According to PBE, Cu3Au-type Ir3V has a density of 18.49 g/cm³, an energy above competing phases of 21 meV/atom, a cohesive energy of 7.34 eV/atom and a states at Fermi level of 0.52 per eV per atom. At the PBE level, IrBa2 in I4/mcm shows a volume of 34.6 Å³ per atom. According to r2SCAN+rVV10, SnO·2H2O in Cmc21 has an energy of formation of -1.08 eV per atom. At the LDA level, GaCuS2 in P3m1 shows a lowest optical phonon at the zone centre (negative if imaginary) of 73.17 cm⁻¹. According to r2SCAN+U, Yb6Ni3Al7O24 in C2/c has an energy of formation of -3.01 eV per atom. According to PET-OMat-S (machine-learned potential), GaCuSi in F-43m has a shear modulus (Hill average) of 12.73 GPa, a Young's modulus (Hill average) of 36.37 GPa, an elastic constant C11 of 95.33 GPa, an elastic constant C12 of 78.33 GPa, an elastic constant C44 of 16.70 GPa and a Poisson's ratio (Hill average) of 0.428. According to r2SCAN+rVV10, MnTe in F-43m has an energy of formation of -0.54 eV per atom. Measurements on MnTe (NiAs type, P63/mmc) find a formation enthalpy of -111.3 kJ/mol. At the r2SCAN+U level, CoCa4O5 in C2/m (remark: the magnetic order is undecided) shows a net moment of 0.30 μB per atom. At the HSEsol level, Mo2SSeTe2 in P3m1 (remark: doubtful) shows a calculated band gap of 0.46 eV. According to r2SCAN, BiPd in Pm-3m has a volume of 21.1 Å³ per atom. As measured, BiPd (P63/mmc) has a volume of 22.04 Å³/atom (diffraction). According to r2SCAN, C15 Pt2Eu has a shear modulus of 62 GPa and a Young's modulus of 164 GPa. At the r2SCAN level, FeCaO3 in Im-3 (remark: the magnetic order is undecided) shows a net moment of 0.76 μB per atom. At the PET-OMAD-S (machine-learned potential) level, rocksalt ZrP shows a bulk modulus of 139 GPa. At the r2SCAN+rVV10 level, AuMnLiTe2 in P3m1 shows an energy of formation of -0.52 eV per atom. At the PBE level, rocksalt BaS (+2% (001) biaxial strain, out-of-plane dimension fixed) shows a hole mass (harmonic mean over directions) of 0.598 m_e, an energy relative to the unstrained cell of 8.303 meV/atom and a mean in-plane stress, positive in tension of 1.838 GPa. According to r2SCAN, DyPt2Si in Pnma has an energy of formation of -1.26 eV per atom.